Compound	Symmetry	Functional	Volume [Å³/atom]	experiment
Ag15In4Sb	P4/mmm	r2SCAN	18.6	-
zircon-type YAsO4	I41/amd	r2SCAN	13.1	volume 12.40 Å³/atom (diffraction)
Pd4Au5Zn	P4/mmm	r2SCAN	16.0	-
CaNiIn2O5	Pmc2_1	r2SCAN+U	12.0	-